DFT results

full-Heusler Ni<sub>2</sub>HfSn by DFT (PBE) => volume 15.5 Å³/atom; vs lab value: volume = 15.19 Å³/atom (diffraction)